Calculated properties

With HSE06+D3, we obtain for a sheet of GaSe (parallel-stacked bilayer with Se directly above non-interfacial Se) an ionization energy of 5.95 eV.
Calculations on Zr2Ni on AlGaSb2(001) with r²SCAN with HSE06 band edges (remark: this method failed its lab check) yield an electron barrier of 0.42 eV and a hole barrier of 0.43 eV.
Calculations on Fe₂Ga₂S₅ [P3̄m1, #164] (+1.2% [112̄0] uniaxial strain) with r²SCAN+rVV10 (remark: not the ground state) yield a lowest optical phonon at the zone centre (negative if imaginary) of -513.4 cm⁻¹.
With HSE06 with spin–orbit coupling, we obtain for electrons in Cd₄BeTe₅ [I4̄, #82] a highest power factor over relaxation time (300 K) of 1.4 ×10¹⁰ W/(m K² s), a highest power factor over relaxation time (600 K) of 3.7 ×10¹⁰ W/(m K² s) and a highest power factor over relaxation time (900 K) of 7.1 ×10¹⁰ W/(m K² s).
Calculations on CoGe4 [I4/mmm] with r²SCAN yield an elastic constant (C11) of 168 GPa, an elastic constant (C33) of 263 GPa and an elastic constant (C44) of 67.1 GPa.
Calculations on a cubic PbSe(110)/rhombohedral CaCN₂(011̄2) heterostructure with r²SCAN+rVV10 with HSE06 band edges yield a valence offset (film less substrate) of 1.25 eV.
Calculations on Ti₃Zn₂Al₄ [C2/m, #12] with r²SCAN yield an elastic constant (C46) of 7.9 GPa.
Calculations on Nb₂Fe₃Al [P6₃/mmc, #194] (double counting: fixed, bands: pbesol, kelvin: 600) with PBEsol+DMFT at 600 K with a fixed double counting yield a magnetic ions' share of the states at the poorer edge of the gap by DMFT, taken as 0 if there is no gap or a wide band sets it of 0.00 %.
Calculations on CoPt [Pmma, #51] with r²SCAN yield a magnetisation of 1.12 T and a spin polarisation at Fermi level of -61 %. In the lab, CoPt (L1_0, P4/mmm) shows a saturation magnetisation of 0.99 T (298 K).
With r²SCAN, we obtain for the (010) face of Sr₂PdCuGa₄ [Amm2, #38] (Sr₂PdCuGa₄ termination above Sr₂PdCuGa₄) a surface energy of 1.10 J/m2.
Calculations on TlAgVI₆ [C2, #5] with r²SCAN+U+rVV10 yield a nearest neighbours (V–I) of 2.69 Å, a nearest neighbours (Ag–I) of 2.82 Å and a nearest neighbours (Tl–I) of 3.31 Å.
With SevenNet-0+D3(BJ) (machine-learned potential), we obtain for Ca₂ZnO₃ [P3̄m1, #164] a lowest optical phonon at the zone centre (negative if imaginary) of 107.2 cm⁻¹.
With r²SCAN, we obtain for SrRhRuO₆ [P312, #149] a mean phonon frequency (Sr) of 115 cm-1, a mean phonon frequency (Rh) of 254 cm-1, a mean phonon frequency (Ru) of 252 cm-1 and a mean phonon frequency (O) of 427 cm-1.
With r²SCAN+U, we obtain for LiNi₄O₈ [C2/m, #12] a shear modulus of 46 GPa and a Young's modulus of 115 GPa.
With r²SCAN+rVV10, we obtain for TlPbPO4 [P21/m] an electron mass (along [10−1]) of 0.48 m_e, an electron mass (along b) of 0.48 m_e and an electron mass (at 10° from [101]) of 0.68 m_e.
Calculations on Sc₆InP₂S₃ [C2/m, #12] with r²SCAN yield an absorption of a small sphere in water (400 to 700 nm) of 22 μm²/μm³ and an absorption of a small sphere in water (700 to 1350 nm) of 9.0 μm²/μm³.
With r²SCAN+rVV10 shifted to the HSE06 gap, we obtain for Ba2HfSe4 [I4/mmm] a calculated onset above band gap of 0.30 eV, an onset of direct absorption at 10 per μm of 2.47 eV, a direct absorption at 589 nm of 1.0 per μm and an efficiency of an ideal solar cell 0.5 μm thick by direct absorption of 21.7 %.
With a Pourbaix diagram (r²SCAN, with tabulated energies of ions and oxides), we obtain for Bi10Mo3O24 [C2] (pH: 7) a driving force to decompose in water at pH 7 and 1.23 V of 0.00 eV per atom, a share of its atoms other than O and H that dissolve or leave as gas at pH 7 and 1.23 V of 0.00 % and a volume of the solids with oxygen that it turns into at pH 7 and 1.23 V, over its own of 0.0.
With r²SCAN, we obtain for N on O's site next to a vacancy of Ga in InGaZnO4 [P2/m] (an ordered alloy) (remark: the host may rearrange around N_O–v_Ga(+2); the host may rearrange around N_O(+2); the host may rearrange around v_Ga(0); v_Ga can rearrange into a lower defect) a binding energy (positive if they attract) (N_O(+2) + v_Ga(0) → N_O–v_Ga(+2)) of 5.98 eV.
Calculations on the (111) surface of Mn2NbAl [Fm-3m] (ending in Mn over Al) with r²SCAN yield a work function of 3.26 eV.
With HSEsol, we obtain for Mg₁₆Hf₇TcO₃₂ [C2/m, #12] a density of 5.36 g/cm³ and an energy above competing phases of 99 meV/atom.
Calculations on Va_{La} in TlLaGeSe₄ [Pbca, #61] (growth conditions most conducive to defect formation) with r²SCAN+rVV10 with HSE06 band edges (remark: further charges may be stable) yield a formation energy with Fermi level at valence band top (charge +1) of 1.79 eV, a formation energy with Fermi level at valence band top (charge -1) of 2.33 eV and a formation energy with Fermi level at valence band top (charge -3) of 4.09 eV.
With r²SCAN+U, we obtain for KLi₂CeI₆ [R3, #146] a volume of 39.4 Å³/atom.
With r²SCAN, we obtain for ScPd8In2 [C2/m] a volume of 16.1 Å³/atom.
Calculations on RbCa(CO₃)F [P6̄2m, #189] with r²SCAN (remark: signs depend on the cell's orientation) yield a piezoelectric strain coefficient (d11) of -1.1 pC/N.
With r²SCAN, we obtain for BaSi2-type BaGe₂ an electron density of states mass of 0.96 m_e, an effective density of conduction states at 300 K of 2.4e+19 per cm³, a distance to the next conduction band of 0.00 eV, a hole mass of 0.53 m_e, a hole density of states mass of 0.83 m_e and an effective density of valence states at 300 K of 1.9e+19 per cm³.
Calculations on Cl on O's site in CsCdP3O9 [Pnma] (site 4c at 0.36 0.25 0.57, in the growth that favours it most) with r²SCAN with HSE06 band edges yield a formation energy with Fermi level at valence band top (charge +1) of -1.79 eV, a formation energy with Fermi level at valence band top (charge 0) of 2.52 eV and a formation energy with Fermi level at valence band top (charge -1) of 5.46 eV.
Calculations on Sm₂MgIrO₆ [P2₁/c, #14] with r²SCAN yield a bulk over shear modulus of 2.54, a longitudinal sound speed of 5.65 km/s, a transverse sound speed of 2.87 km/s, a mean sound speed of 3.22 km/s, a Debye temperature of 420 K and a minimum lattice thermal conductivity of 1.2 W/(m K).
Calculations on bixbyite In₂O₃ [Ia3̄, #206] with G₀W₀@r²SCAN yield a calculated least direct gap by G0W0, before the exciton of 2.92 eV.
With r²SCAN, we obtain for amorphous Al2Sn2O7 on 3C-SiC (remark: a learned potential made the glass; this method failed its lab check) an insulator density of 4.814 g/cm³ and an insulator's optical permittivity of 3.376.
With mTASK, we obtain for KNaNb₂O₆ [Pm, #6] ((001) plane strained biaxially by -2.25%) a calculated smallest direct gap of 3.793 eV.
With r²SCAN, we obtain for In₂GaBNP₃ [P1, #1] ((010) plane strained biaxially by -2%) a hole mass (harmonic mean over directions) of 0.183 m_e, an energy relative to the unstrained cell of 9.468 meV/atom and a mean in-plane stress, positive in tension of -4.308 GPa.